Simulation summary

formula  space group  system  functional  remark  result  experimental value
Ag₃Ni₃PtO₈  #12  -  r²SCAN+U  -  density of states at the Fermi energy 0.23 per eV per atom  -
NiF2  Pbcn  -  r²SCAN+U  -  B_0 119 GPa  NiF2 (P42/mnm): bulk modulus = 119.7 GPa (single crystal, Voigt-Reuss-Hill average of measured single-crystal constants)
CeEu₃O₆  #148  -  r2SCAN  -  ΔE_f -3.4 eV atom⁻¹  -
ScInO₃  #148  vacancy on the indium sublattice  r²SCAN with HSE06 band edges  further charges may be stable  number of unpaired electrons in the +2 charge state 1; number of unpaired electrons in the +1 charge state 2; number of unpaired electrons in the -2 charge state 1; number of unpaired electrons in the -3 charge state 0.00  -
LiBaZr₂F₁₁  #87  p-type conduction  HSE06 + SOC  The holes are so heavy that they may hop rather than move in bands, which the calculation assumes  Seebeck coefficient at 300 K and a carrier concentration of 1e+18 cm⁻³ 729 μV K⁻¹; Seebeck coefficient at 300 K and a carrier concentration of 1e+19 cm⁻³ 530 μV K⁻¹; Seebeck coefficient at 300 K and a carrier concentration of 1e+20 cm⁻³ 332 μV K⁻¹; Seebeck coefficient at 300 K and a carrier concentration of 1e+21 cm⁻³ 129 μV K⁻¹  -
Mg₃NiAg₂In₃  #189  -  r2SCAN  -  free-carrier plasma frequency 5.48 eV; Fermi velocity v_F (rms) 8.06 ×10⁵ m/s; λ × ρ_0 14.3 ×10⁻¹⁶ Ω m²; minimum plasma energy ħω_p 5.22 eV; largest principal plasma frequency 5.61 eV; ρλ product along the best axis 14.1 ×10⁻¹⁶ Ω m²  -
HfFeAs  #62  -  r2SCAN  -  Hf-site V_zz -5.85 ×10²¹ V/m²; asymmetry parameter η of the Hf EFG tensor 0.36; absolute value of eQV_zz/h at the hafnium nucleus 476 MHz; max. NQR freq. (Hf) 101 MHz; Fe-site V_zz -1.25 ×10²¹ V/m²; asymmetry parameter η of the Fe EFG tensor 0.80  -
TeO₃  #204  -  r²SCAN+rVV10  -  net magnetic moment μ 0.0 μB/atom  -
trigonal Tm₂O₂S (0001) grown on orthorhombic InOF (011)  -  -  r²SCAN+rVV10 with HSE06 band edges  4f levels left out  hole barrier from the film into the substrate 1.42 eV; electron barrier from the substrate into the film 2.41 eV  -
AgCuAl₂Se₄  #121  -  strained cells' stresses (r²SCAN)  -  longitudinal (P-wave) modulus fed into AMSET 97 GPa  -
Cu₂MgSiSe₃S  #8  at 300 K  r2SCAN  -  100 × F_cubic/F_harmonic at classical thermal displacements 20; 4ph percentage of the scattering rate of heat-carrying modes 13; coherence contribution to lattice thermal conductivity in percent 2  -
RbIn(SeO₃)₂  #62  at 300 K  r2SCAN  -  a-axis lattice thermal conductivity of a single 100 nm grain 0.73 W/m·K; lattice thermal conductivity along the b axis within a single 100 nm grain 1.4 W/m·K; c-axis lattice thermal conductivity of a single 100 nm grain 0.53 W/m·K  -
AgAlGeSe4  I-4  holes  HSE06 + SOC  -  Seebeck coefficient at 900 K and a carrier concentration of 1e+18 cm⁻³ 802 μV K⁻¹; Seebeck coefficient at 900 K and a carrier concentration of 1e+19 cm⁻³ 603 μV K⁻¹; Seebeck coefficient at 900 K and a carrier concentration of 1e+20 cm⁻³ 405 μV K⁻¹; Seebeck coefficient at 900 K and a carrier concentration of 1e+21 cm⁻³ 207 μV K⁻¹  -
Cs₃Rb₃VI₈  #166  -  r²SCAN+U+rVV10  -  hull distance 67 meV/atom; calculated density 3.61 g cm⁻³; ΔH_f (incl. SOC) -1.487 eV atom⁻¹  -
CsK₄Hg₃F₁₂  #204  -  r2SCAN  -  DOS(E_F) (with SOC) 0.75 per eV per atom  -
Ni5Al3  Cmmm  -  LDA  -  lowest optical phonon frequency at Γ (imaginary shown as negative) 130.0 cm-1  -
monoclinic HfSe₃ (001) on top of rhombohedral Th₃N₄ (011̄5)  -  -  r²SCAN+rVV10  -  ideal work of separation (W_sep) 0.72 J/m²; shortest nearest-neighbor distance across the interface 2.99 Å; interface dipole barrier 1.86 eV  -
MnCo4Al2Cd  Pmmm  on the lattice of MnCo4Al2In  r2SCAN  -  net magnetic moment μ 0.8 μB/atom  -
C4H16In2N2Sb2Se7  C2/c  -  HSE06  -  computed E_g (direct) 3.07 eV; computed E_g (with SOC) 2.95 eV; computed spin-orbit-corrected direct band-gap energy 3.03 eV  -
NbMo₃SSe₇  #156  -1.6% biaxial strain in the (0001) plane  HSE06  -  computed energy gap 0.0 eV  -
orthorhombic TaB (010) on top of cubic NaCl (110)  -  -  r²SCAN+rVV10  -  shortest nearest-neighbor distance across the interface 2.57 Å  -
Sc₃VO₆  #148  -  r²SCAN+U  -  thermal pressure coefficient along the a axis at 300 K 4.3 MPa/K; thermal pressure slope ∂P_th/∂T along b at 300 K 4.3 MPa/K; thermal pressure coefficient along the c axis at 300 K 3.2 MPa/K  -
Cd₂MnCl₆  #162  -  HSE06+BSE  -  exciton binding energy (lowest direct state) 0.710 eV; index of refraction n at a wavelength of 589 nm accounting for electron-hole attraction 1.887  -
HfO₂  #29  zirconium on the hafnium site next to a vacancy on the hafnium sublattice  PBE0  the host may rearrange around Zr_Hf–v_Hf(-1); Zr_Hf–v_Hf can rearrange into a lower defect; the host may rearrange around v_Hf(-1); v_Hf can rearrange into a lower defect  binding energy (positive means attraction) for Zr_Hf⁰ + V_Hf⁻ → (Zr_Hf-V_Hf)⁻ 0.04 eV  -
La2Zr2O7  C2/m  -  r2SCAN  -  volume per atom 18 Å3/atom  La2Zr2O7 (Fd-3m): volume = 14.26 Å³/atom (diffraction)
CuCoS₂  #11  -  r²SCAN shifted to the HSE06 gap  -  computed energy difference ΔE (absorption onset minus band gap) 0.78 eV; photon energy at which the direct absorption coefficient reaches 10 μm⁻¹ 2.18 eV; α_dir(589 nm) 3.3 per μm; photovoltaic efficiency limit of a 0.5 μm film from direct optical transitions 12.0 %  -
ZnIn₄Ga₃  #12  -  r2SCAN  -  bandwidth of hyperbolic dispersion 0.00 eV; average interband ε₂ between 800 and 2500 nm 99  -
Mg₂Ir₅Si₃  #36  -  r2SCAN  -  resistivity × MFP, worst axis 36.3 ×10⁻¹⁶ Ω m²  -
WPd2Ag  P4/mmm  +0.75% biaxial strain in the (001) plane  MACE-MPA-0 (machine-learned potential)  -  volume per atom 16 Å3/atom  -
Fe₅Zn₃  #65  -  r2SCAN  metallic, and in good metals electrons carry most of the heat  Pugh's ratio B/G 2.81; v_l 5.15 km/s; transverse sound velocity 2.53 km/s; average elastic wave velocity v_m 2.84 km/s; Θ_D 366 K; κ_ph,min 1.1 W/m·K  -
Fr2NaCeBr6  Fm-3m  -  r²SCAN+U  -  ⟨q_Bader⟩(Fr) 0.89 e; ⟨q_Bader⟩(Na) 0.88 e; ⟨q_Bader⟩(Ce) 1.98 e; ⟨q_Bader⟩(Br) -0.77 e  -
Cu2HgSiTe2Se2  C2  -  r²SCAN+rVV10  -  stiffness matrix element C44 34.4 GPa; stiffness matrix element C55 21.5 GPa; stiffness matrix element C66 33.9 GPa; stiffness matrix element C15 -11.4 GPa; stiffness matrix element C25 1.3 GPa; stiffness matrix element C35 7.7 GPa  -